First-principles data

* ZrW2 (space group Fd-3m), +0.5% biaxial strain in the (110) plane: MACE-MPA-0 (machine-learned potential) volume 18.9 Å³/atom; vs expt.: unstrained ZrW2 (Fd-3m): volume = 18.51 Å³/atom (diffraction)